Simulation summary

[r2SCAN+rVV10] Se-Ge-Sb-Si glass (29 at.% Ge, 19 at.% Sb and 13 at.% Si, balance Se) (remark: a learned potential made the glass): harmonic specific heat at 500 K = 0.309 J/g·K, harmonic specific heat at 600 K = 0.311 J/g·K
[GFN1-xTB (tight binding)] TiPt2S2Se4 in P3m1, trigonal (remark: doubtful: it relaxed to a cell whose proportions differ from the given one's by over 8%): density of electronic states g(E) within roughly 0.2 eV on either side of the Fermi level = 1.112 states/eV per atom
[HSE] Li2ZrTeO6 in R3, rhombohedral: cell volume per atom = 10.7 A^3/atom [measured: volume = 10.69 Å³/atom (diffraction)]
[PET-MAD-S 1.6 (machine-learned potential)] AlSiSbN4 in R3: frequency of the lowest Γ-point optical mode (negative values denote imaginary frequencies) = -68.84 1/cm